DFT-PBEsol predicts that trigonal SrMgAg2In2 (space group P-3m1) (+4.5% shear strain between [1-100] and [0001]) has a near-Fermi-level density of states (DOS, window half-width ≈ 0.2 eV) of 0.429 states/eV per atom, a total energy per atom referenced to zero strain of 2.623 meV per atom and a shearing stress of 0.801 GPa. DFT (r2SCAN) gives rhombohedral NaBa3TaO6 (space group R-3c) (at 600 K) a frequency at which the normalised accumulated lattice thermal conductivity reaches 50% of 45 cm⁻¹ and a frequency at which the normalised accumulated lattice thermal conductivity reaches 90% of 154 cm⁻¹. r2SCAN with HSE06 band edges gives a P-for-Si substitution in tetragonal Ca2GeSiN4 (space group I-4) a no. of unpaired e⁻ (charge +1) of 0.00, a no. of unpaired e⁻ (charge 0) of 1, a no. of unpaired e⁻ (charge -1) of 0.00, a no. of unpaired e⁻ (charge -2) of 1 and a no. of unpaired e⁻ (charge -3) of 0.00. DFT (r2SCAN) predicts that a neutral vacant Cu site (next to 6 Cu and 6 Pt) in orthorhombic Pt7Cu5 (space group Pmm2) (36-atom cell) has a near-Fermi-level density of states (DOS, window half-width ≈ 0.4 eV) of 0.727 states/eV per atom. DFT-PBEsol predicts that rhombohedral Cd2BO3F (space group R-3c) has a formation energy of -1.76 eV/atom. r2SCAN+rVV10 gives tetragonal Na2MnSnS4 (space group I-4) (+2% biaxial strain in the (001) plane) (remark: doubtful: it relaxed to a cell whose proportions differ from the given one's by over 8%) a volume per atom of 24.4 Å3/atom. Measurements on CaSnO3 (R-3) find a volume of 13.29 Å³/atom (diffraction). DFT (r2SCAN) predicts that rhombohedral CaSnO3 (calcium stannate) (space group R-3) has a volume per atom of 13.4 Å3/atom. r2SCAN shifted to the HSE06 gap + spin-orbit coupling gives orthorhombic CsKLiI3 (space group Cmcm) a refractive index in the long-wavelength limit of 1.76, an electronic dielectric constant of 3.10, an index of refraction at 589 nm of 1.80, a Δn(λ → ∞) of 0.004, a birefringence (λ = 589 nm) of 0.005 and an Abbe value of 26. DFT (r2SCAN) gives monoclinic CoIr2 (space group Cm) an elastic modulus c11 of 540 GPa, an elastic modulus c12 of 183 GPa, an elastic modulus c13 of 212 GPa, an elastic modulus c22 of 570 GPa, an elastic modulus c23 of 187 GPa and an elastic modulus c33 of 500 GPa. DFT-PBEsol predicts that hexagonal Ti4CdSiC2 (space group P-6m2) (on the lattice of Ti4InSiC2) has a stiffness matrix element C33 of 277.9 GPa, a stiffness matrix element C44 of 81.80 GPa, a Hill-averaged Poisson ratio of 0.234, a vL (polycrystal) of 7.097 km s⁻¹, a transverse acoustic velocity vT in polycrystalline form of 4.183 km s⁻¹ and a ΘD (elastic) of 577.8 K. DFT (r2SCAN) gives a film of crystalline Cu on a-Al2O3, interfacial oxygen 4.5 nm⁻² (remark: a learned potential made the glass; this method failed its lab check) a Φm,eff of 5.934 eV. r2SCAN+rVV10 gives triclinic C12H8Hg2I4N6 (space group P-1) a shear elastic modulus of 5.7 GPa, a Young's modulus of 14.6 GPa, a ν of 0.29, a density ρ of 3.88 g/cc, an incompressibility K of 11.3 GPa and a universal elastic anisotropy index of 1.8. r2SCAN+rVV10 predicts that trigonal Hg2UF6 (space group P-31m) has a calculated bandgap energy of 0.00 eV. r2SCAN+rVV10 gives orthorhombic CrAsS3 (space group Pnma) a bandgap pressure coefficient αP of 50.7 meV/GPa, a calculated band gap volume deformation potential of -1.63 eV, a calculated volume deformation potential of the minimum direct band gap of -1.46 eV, a logarithmic volume derivative of the magnetic moment of 0.11 and an incompressibility K of 32.2 GPa. DFT-PBEsol predicts that PdPt4Ag4 (space group I4/mmm) has a stiffness matrix element C33 of 242.2 GPa, a stiffness matrix element C44 of 83.13 GPa, a largest normal-mode wavenumber at the simulation cell's Brillouin-zone center of 185.0 cm⁻¹, an E_mix (ref. Pd5Ag4 and Pt5Ag4, both I4/mmm) of 6.420 meV per atom, a Hill-averaged Poisson ratio of 0.362 and a vL (polycrystal) of 4.176 km s⁻¹. hybrid DFT (HSE06) predicts that antisite As on the F sublattice in tetragonal BaMgAsF (space group P4/nmm) has an ε(+1/+2) − Ev of 0.56 eV, an Ec − ε(+1/+2) of 1.64 eV, an ε(0/+1) − Ev of 0.78 eV, an Ec − ε(0/+1) of 1.42 eV, an ε(-2/0) − Ev of 2.07 eV and an Ec − ε(-2/0) of 0.13 eV. DFT (r2SCAN) gives tetragonal La2Rh4InSb3 (space group P-4m2) (remark: metallic, and in good metals electrons carry most of the heat) a Pugh's ductility index (B/G) of 3.34, a longitudinal wave velocity of 4.36 km s⁻¹, a transverse wave speed cT of 2.01 km s⁻¹, a Debye-averaged speed of sound of 2.27 km s⁻¹, a ΘD of 242 K and a theoretical minimum κL of 0.60 W/(m K). r2SCAN+rVV10 predicts that monoclinic SbAs2P (space group Pm) has an average interband ε₂ between 800 and 2500 nm of 8.9. DFT (r2SCAN) predicts that hexagonal Y3PtZn3Si2 (space group P-62m) (remark: metallic, and in good metals electrons carry most of the heat) has an electronic part of the thermal conductivity at 300 K derived from the electrical resistivity via the W–F law of 11 W/(m K), a Pugh's ductility index (B/G) of 1.86, a longitudinal wave velocity of 4.86 km s⁻¹, a transverse wave speed cT of 2.72 km s⁻¹, a Debye-averaged speed of sound of 3.02 km s⁻¹, a ΘD of 336 K and a theoretical minimum κL of 0.80 W/(m K). r2SCAN+rVV10 with HSE06 band edges gives P63mc BeO(11-20) on Pa-3 RuTe2(100) a valence-band offset (BeO minus RuTe2) of -2.90 eV and a conduction-band offset (BeO minus RuTe2) of 6.00 eV. DFT (r2SCAN) predicts that orthorhombic Ba4B11O20F (space group Cmc21) has an electron effective mass along a of 0.66 m_e, a me* along c of 0.70 m_e and a b-axis electron effective mass of 0.77 m_e. DFT-PBEsol gives cubic MoPdNi4 (space group F-43m) (remark: without LO-TO splitting) a highest Γ-point phonon frequency of 448 cm⁻¹. PBE0 gives tetragonal FeO2 (iron dioxide) (space group P42nm) a calculated bandgap energy of 1.96 eV. As measured, Ag2ZnSiO4 (Pc) has a volume of 12.98 Å³/atom (diffraction). DFT (r2SCAN) predicts that Ag2ZnSiO4 (space group Pc) has a volume per atom of 13.0 Å3/atom. DFT (r2SCAN) predicts that orthorhombic LiAl7Ta16O48 (space group Fmmm) has a shear elastic modulus of 122 GPa and a Young's modulus of 312 GPa. hybrid DFT (HSE06) predicts that tetragonal La6Pb3O2 (space group I4/mmm) has a lowest optical-branch frequency at the BZ center (negative for an imaginary mode) of 37.83 cm⁻¹. DFT (r2SCAN) predicts that cubic PtCuGaIn (space group F-43m) has a formation energy of -0.22 eV/atom. DFT (r2SCAN) predicts that Sc4O4SeS2 (space group Amm2) has a density ρ of 4.02 g/cc, a ΔE vs. competing phases of 83 meV per atom and a cohesive energy Ec of 6.22 eV/atom. r2SCAN+rVV10 predicts that tetragonal Rb4Ag3Cl10 (space group I4/mmm) has a shear elastic modulus of 11.8 GPa, a Young's modulus of 31.6 GPa, a ν of 0.34, a density ρ of 3.68 g/cc, an incompressibility K of 33.4 GPa and a universal elastic anisotropy index of 0.80. r2SCAN+U predicts that triclinic Sr2CoIrO6 (space group P-1) has a hole effective mass along a direction 14° from [1−1−1] of 2.6 m_e, a hole effective mass along a direction 16° from [11−1] of 3.4 m_e and a hole effective mass along a direction 5° from [1−11] of 6.2 m_e. DFT-PBEsol gives triclinic Cu4MoW3O14 (space group P1) a harmonic mean of the directional hole effective masses of 1.750 m_e, a G_VRH of 24.72 GPa, a modulus of elasticity (Hill average) of 66.89 GPa, a largest normal-mode wavenumber at the simulation cell's Brillouin-zone center of 942.0 cm⁻¹, an E_mix (ref. Cu2Mo2O7 and Cu2W2O7, both P-1) of -2.571 meV per atom and a Hill-averaged Poisson ratio of 0.353. r2SCAN+rVV10 predicts that monoclinic Cs2HgGeS4 (space group C2) has a splitting of the top two valence bands of 0.02 eV.